DFT results

| Formula | Space group | Case | Functional | Remark | Result | expt. |
|---|---|---|---|---|---|---|
| CuPb2O2Cl2 | #139 | - | r²SCAN+rVV10 | - | hull distance 37 meV per atom; atomization energy per atom 3.89 eV/atom; D_calc 7.70 g/cm^3; formation energy per atom including spin-orbit coupling -1.130 eV/atom | - |
| GaIn2Se4 | #121 | - | r²SCAN+rVV10 | - | imaginary part of the interband dielectric function at 3 eV 3.2; imaginary part of the interband dielectric function at 5 eV 8.9 | - |
| MnVP4O14 | #1 | - | r²SCAN+U | - | absolute value of eQV_zz/h at the vanadium nucleus 1.76 MHz; highest nuclear quadrupole resonance frequency of vanadium 0.360 MHz | - |
| ZnP2S6 | #15 | Dy substituting for Zn | r²SCAN with HSE06 band edges | 4f levels left out | (0/1+) thermodynamic transition level above the valence band edge 1.59 eV; (0/1+) thermodynamic transition level below the conduction band edge 1.45 eV; (1−/0) thermodynamic transition level above the valence band edge 1.78 eV; (1−/0) thermodynamic transition level below the conduction band edge 1.26 eV | - |
| CuScSSe (100) | #12 | film thickness 6.2 Å | PBEsol | - | surface electron affinity 4.17 eV | - |
| SrNb3O7N | Cm | - | r²SCAN | - | 11 component of the elastic stiffness tensor in Voigt notation 157 GPa; 12 component of the elastic stiffness tensor in Voigt notation 96.3 GPa; 13 component of the elastic stiffness tensor in Voigt notation 78.7 GPa; 22 component of the elastic stiffness tensor in Voigt notation 276 GPa; 23 component of the elastic stiffness tensor in Voigt notation 90.7 GPa; 33 component of the elastic stiffness tensor in Voigt notation 168 GPa | - |
| YInSe3 | R3m | sheet, 2 layers | mTASK | doubtful | workfunction 3.60 eV | - |
| Cr8MnCu3Se16 | #160 | - | r²SCAN | - | Cu 3d electron count per atom (filled states) 9.7; DOS-weighted average of E − E_F over occupied Cu 3d states -2.15 eV; Mn 3d electron count per atom (filled states) 5.3; DOS-weighted average of E − E_F over occupied Mn 3d states -3.34 eV; Cr 3d electron count per atom (filled states) 4.7; DOS-weighted average of E − E_F over occupied Cr 3d states -2.16 eV | - |
| CuYCaTe2Se | #63 | - | r²SCAN+rVV10 | - | average Ca Bader charge 1.50 e; average Y Bader charge 1.86 e; average Cu Bader charge 0.20 e; average Te Bader charge -1.16 e; average Se Bader charge -1.25 e | - |
| Mo6InS8 Chevrel phase | - | - | r²SCAN | - | resistivity × MFP, worst axis 52.2 ×10⁻¹⁶ Ω m² | - |
| WMnB | C2/m | - | r²SCAN | - | magnitude of the W spin magnetic moment with spin-orbit coupling 0.20 μ_B; magnitude of the Mn spin magnetic moment with spin-orbit coupling 2.58 μ_B | - |
| BeRb2SiSe4 | #70 | - | r²SCAN+rVV10 | - | average Rb Bader charge 0.83 e; average Be Bader charge 1.64 e; average Si Bader charge 2.30 e; average Se Bader charge -1.40 e | - |
| CO2 | R-3m | - | r²SCAN+rVV10 | - | atomic volume 13.6 A^3/atom | CO2 (Pa-3): volume = 14.82 Å³/atom (150 K, diffraction) |
| Sn2ZnY | #129 | - | r²SCAN | - | rms displacement of Y along c at 298 K 0.097 Å; square root of the mean-square displacement (MSD) of Y along an axis normal to c at 298 K 0.095 Å; rms displacement of Zn along c at 298 K 0.157 Å; square root of the mean-square displacement (MSD) of Zn along an axis normal to c at 298 K 0.215 Å; rms displacement of Sn along c at 298 K 0.241 Å; square root of the mean-square displacement (MSD) of Sn along an axis normal to c at 298 K 0.093 Å | - |
| YMg2Si2 | #123 | biaxially strained by -1.6% in the (001) plane | PBEsol | - | lowest Γ-point phonon frequency excluding acoustic modes (imaginary reported as negative) 156.5 cm^-1 | - |
| ZnPtTeO6 | P-31c | - | HSE06 | - | calculated smallest direct band-gap energy E_g,dir 3.80 eV | - |
| Sm2PmK3Se6 | #12 | - | r²SCAN+rVV10 | - | density of states effective mass for electrons 1.3 m0; N_C (300 K) 3.8e+19 per cm³; gap to the next-higher conduction band 0.37 eV; effective hole mass 0.72 m0; m_dh* 1.4 m0; valence-band effective DOS at 300 K 4e+19 per cm³ | - |
| Fm-3m CoSi2(111) on Cm ScAl3N4(010) [wurtzite (11-20)] | - | - | r²SCAN+rVV10 | - | closest atomic contact across the interface 1.69 Å; interface dipole Δ 2.34 eV | - |
| GaSc2YN4 | #25 | - | r²SCAN+rVV10 | - | ΔE_f -1.48 eV/atom | - |
| ScRbF4 | #63 | - | r²SCAN | - | atomic volume 17.7 A^3/atom | - |
| Pu4NaO12 | #12 | - | r²SCAN | - | density of states at the Fermi energy including spin-orbit interaction 0.12 per eV per atom | - |
| GaInO3 | #148 | mobile electrons | HSE06+SOC | - | S (600 K, doping 1e+18 cm⁻³) -394 μV K⁻¹; S (600 K, doping 1e+19 cm⁻³) -205 μV K⁻¹; S (600 K, doping 1e+20 cm⁻³) -66 μV K⁻¹ | - |
| C10H10N2O8S2Zn | P-1 | - | r²SCAN+rVV10 | - | density of states effective mass for electrons 9.1 m0; N_C (300 K) 6.9e+20 per cm³; gap to the next-higher conduction band 0.00 eV; effective hole mass 28 m0; m_dh* 15 m0; valence-band effective DOS at 300 K 1.4e+21 per cm³ | - |
| HfFeF6 | #71 | - | r²SCAN+U | - | calculated smallest direct band-gap energy E_g,dir 3.34 eV | - |
| Hf2TeS6 | #12 | N substituting for S, Wyckoff position 4i (0.17, 0, 0.58), at the chemical potential limit that most favours the defect | r²SCAN+rVV10 with HSE06 band edges | further charges may be stable | defect formation enthalpy with the Fermi energy at midgap 1.65 eV | - |
| cubic Sc2O3 | - | Zr–vacancy complex (Zr_Sc–V_Sc) | HSE06 | - | metastable (1−/0) thermodynamic transition level above the valence band edge 1.58 eV; metastable (1−/0) thermodynamic transition level below the conduction band edge 4.12 eV; metastable (2−/1−) thermodynamic transition level above the valence band edge 1.30 eV; metastable (2−/1−) thermodynamic transition level below the conduction band edge 4.40 eV | - |
| FeMnSrC2 | #119 | - | r²SCAN | - | bulk modulus 92 GPa | - |
| film of LaNi2 (100) on ZnO (10-10) | - | - | r²SCAN+rVV10 | this method failed a lab check: work of separation | separation work 2.52 J/m2 | - |
| Pd3Ba2O5 | #65 | at a pressure of 20 GPa | PBEsol+DMFT | - | largest local d moment surviving at long times in the paramagnet 0.040 μ_B; largest instantaneous d-shell magnetic moment 0.802 μ_B | - |
| SnSr2S3 | #71 | p-type conduction | r²SCAN+SOC | - | (S²σ/τ)_max at T = 300 K 42 ×10¹⁰ W/(m K² s); (S²σ/τ)_max at T = 600 K 73 ×10¹⁰ W/(m K² s); (S²σ/τ)_max at T = 900 K 86 ×10¹⁰ W/(m K² s) | - |
| colquiriite AlCaLiF6 | - | - | r²SCAN | - | lattice parameter along the a axis 4.987 Å; cell parameter along the c axis 9.653 Å | a = 5.008, c = 9.642 Å (diffraction) |
| SnGa5Ba5 | #187 | - | PBEsol | - | ΔE_f -0.53 eV/atom | - |